Computed values

We ran r2SCAN on MnPtSb (#216) and found that its N(E) within ~0.2 eV of E_F is 0.306 states/eV per atom, its average Fermi velocity is 8.083 10⁵ m/s, its spin polarization near the Fermi level is 41.53 % and its max. atomic spin moment m_s is 4.132 Bohr magnetons. In the lab, MnPtSb (F-43m) shows an ordered moment of 4.02 μB (for Mn, XMCD sum rules). We ran EAM (force field) on W7Ta (#200) and found that its Voigt–Reuss–Hill shear modulus is 136.1 GPa, its isotropic Young's modulus in the Voigt–Reuss–Hill (VRH) scheme is 350.9 GPa, its single-crystal elastic constant C11 is 529.0 GPa, its single-crystal elastic constant C12 is 152.4 GPa, its single-crystal elastic constant C44 is 109.2 GPa and its Voigt-Reuss-Hill Poisson ratio ν_VRH is 0.290. We ran GFN1-xTB (tight binding) on In2GaN3 (#164) (+1% biaxial strain parallel to (0001)) (remark: without LO-TO splitting) and found that its highest optical phonon frequency at Γ is 352 cm^-1. We ran r2SCAN on MgBeSi (P63/mmc) and found that its electron-phonon resistivity at 300 K is 26 μΩ-cm. We ran PBEsol on Zr3TiN4 (#221) and found that its mean atomic volume is 11 Å³ per atom. We ran r2SCAN on Ni2In2Ga (#164) and found that its bulk modulus K is 119 GPa. We ran r2SCAN on Hf2TiCN2 (#164) (lattice parameters set to Hf2ZrCN2 values) and found that its N(E) within ~0.2 eV of E_F is 0.366 states/eV per atom, its intraband plasma frequency ω_p (isotropic average) is 5.501 eV, its in-plane Drude plasma frequency is 5.663 eV, its unscreened plasma frequency along c is 5.161 eV, its orientation-averaged ρλ product is 10.23 10⁻¹⁶ Ω m² and its basal-plane resistivity scaling figure of merit (ρ_0λ) is 9.345 10⁻¹⁶ Ω m². We ran r2SCAN on HfWRe (#63) and found that its formation energy is -0.3 eV/atom. We ran r2SCAN on CaTa2O6 (calcium metatantalate) (#162) and found that its mean atomic volume is 13 Å³ per atom. In experiments on CaTa2O6 (Pnma), the volume is 12.41 Å³/atom (diffraction). When LiYb2Cl5 (C2/c) is calculated with r2SCAN, the density is 5.05 g/cm^3, the decomposition energy ΔE_d (compound minus competing phases) is 6 meV/atom and the atomization energy per atom is 3.99 eV/atom. We ran r2SCAN on AcBiO2Se (#107) and found that its static relative permittivity is 49. We ran PBEsol on Cs3KI4 (#221) and found that its direction-averaged optical dielectric constant is 2.877, its directionally averaged long-wavelength refractive index is 1.696 and its n_e − n_o is 0.000. We ran the Bethe-Salpeter equation (on r²SCAN's bands) on ZnSb2O4 (zinc antimonite) (#135) (gap: G0W0) and found that its BSE binding energy of the lowest singlet exciton is 0.457 eV, its energy of the first bright exciton relative to the lowest singlet exciton is 278 meV, its E(first non-dark singlet) − E(S_1) is 183 meV and its E(S_1) − E(T_1) is 240.3 meV. When rock-salt lithium chloride is calculated with PBEsol, the bulk modulus K is 35 GPa. Experimentally, it has a bulk modulus of 29.8 GPa (rocksalt, 293 K). When CaPbTi2O6 (#146) is calculated with r²SCAN+rVV10, the pressure derivative of the average refractive index (dn/dP) is 9.08 10⁻³ per GPa, the maximum stress-optic coefficient is 24.1 per TPa, the largest longitudinal-mode acousto-optic figure of merit is 20 10⁻¹⁵ s³/kg and the max. Brillouin FOM (n⁷p²/ρv) is 721.5 10⁻⁹ m² s/kg. When MgZnO2 (#123) (+2.4% biaxial strain parallel to (110)) is calculated with LDA, the mean atomic volume is 10 Å³ per atom.